DFT-LDA predicts that InB<sub>3</sub>NP<sub>3</sub> (space group Pm) has a volume of 12.8 Å³/atom.
r2SCAN+rVV10 gives PbSb2Po4 (space group R-3m) a volume of 34.9 Å³/atom.
r2SCAN+rVV10 predicts that C<sub>13</sub>H<sub>10</sub>BrNO<sub>2</sub> (space group P-1) has a volume of 10.2 Å³/atom.
r2SCAN meta-GGA gives BaCu2S3 (space group Immm) a volume of 20.2 Å³/atom.
r2SCAN+D3(BJ) gives Ba<sub>2</sub>TlIO<sub>6</sub> (space group R-3) a volume of 16.9 Å³/atom.
r2SCAN+U gives a random alloy of Lu0.875Y0.125VO3 (space group Pnma) a volume of 11.0 Å³/atom.
r2SCAN+rVV10 gives Rb4CaCd3Cl12 (space group Im-3m) a volume of 28.3 Å³/atom.
r2SCAN meta-GGA gives MgAgInAl (space group Cm) a volume of 21.0 Å³/atom.
DFT (PBEsol) gives the indium bismuth selenide In<sub>2</sub>BiSe (space group R-3m) a volume of 27.1 Å³/atom.
DFT (PBEsol) gives the Nb-Ti-Mo compound Nb<sub>3</sub>Ti<sub>2</sub>Mo<sub>2</sub> (space group R-3m) a volume of 16.4 Å³/atom.
DFT (PBEsol) predicts that Fe<sub>4</sub>Co<sub>2</sub>SiGe (space group P-4m2) has a volume of 10.9 Å³/atom.
PET-OMAD-S (machine-learned potential) predicts that the silver tin antimonide AgSn<sub>2</sub>Sb (space group R3m) has a volume of 25.9 Å³/atom.
r2SCAN meta-GGA predicts that CoZn5 (space group Cmmm) has a volume of 13.1 Å³/atom.
DFT (PBEsol) gives Ni3InSnS2 (space group R-3m) (+1.5% biaxial strain in the (0001) plane) a volume of 15.9 Å³/atom.
r2SCAN+rVV10 gives Cs2Na2NpS4 (space group C2/m) a volume of 28.4 Å³/atom.
r2SCAN meta-GGA gives the Sr-Pd-Ag compound Sr<sub>2</sub>PdAg (space group P2<sub>1</sub>/m) a volume of 29.4 Å³/atom.
r2SCAN-L predicts that BeCd<sub>3</sub>TeSe<sub>3</sub> (space group R3m) has a volume of 27.2 Å³/atom.
r2SCAN+rVV10 predicts that the cesium hydride Cs<sub>5</sub>H<sub>4</sub> (space group P-3m1) has a volume of 37.2 Å³/atom.
r2SCAN+rVV10 gives the indium fluoride In<sub>3</sub>F<sub>5</sub> (space group Pm) a volume of 17.0 Å³/atom.
r2SCAN meta-GGA gives the Ca-La-Rh compound Ca<sub>3</sub>La<sub>2</sub>Rh<sub>2</sub> (space group C2/m) a volume of 30.4 Å³/atom.
r2SCAN meta-GGA predicts that Sr2La2O5 (space group C2/m) has a volume of 17.2 Å³/atom.
r2SCAN+U predicts that UO(AsO<sub>4</sub>) (space group C2/c) has a volume of 16.2 Å³/atom.
r2SCAN meta-GGA predicts that the Sc-Ru-Rh compound Sc<sub>4</sub>RuRh<sub>2</sub> (space group R-3m) has a volume of 18.6 Å³/atom.
r2SCAN meta-GGA gives the scandium chromium indium carbide Sc<sub>4</sub>Cr<sub>2</sub>In<sub>3</sub>C<sub>3</sub> (space group C2/c) a volume of 16.5 Å³/atom.
PET-OMAD-S (machine-learned potential) gives Ba<sub>4</sub>Mg<sub>4</sub>Ag<sub>4</sub>Al<sub>3</sub>Ga (space group R3m) a volume of 28.3 Å³/atom.
r2SCAN meta-GGA gives InB<sub>3</sub>Sb<sub>2</sub>As<sub>2</sub> (space group Cm) a volume of 19.2 Å³/atom.
SG4 gives CsBr2 (space group C2/m) a volume of 46.3 Å³/atom.
r2SCAN+rVV10 gives C7H13N3O3 (space group P-1) a volume of 7.9 Å³/atom.
Experimentally, LiNbO3 (R3c) has a volume of 10.55 Å³/atom (diffraction). r2SCAN meta-GGA predicts that ferroelectric LiNbO<sub>3</sub> (space group R3c) has a volume of 10.6 Å³/atom.
r2SCAN meta-GGA predicts that Al6Ge5 (space group R-3c) has a volume of 20.1 Å³/atom.
r2SCAN meta-GGA predicts that the platinum cadmium silicide Pt<sub>2</sub>CdSi (space group Pmmn) has a volume of 17.5 Å³/atom.
r2SCAN meta-GGA predicts that LaSi2 (space group C2/m) has a volume of 22.6 Å³/atom.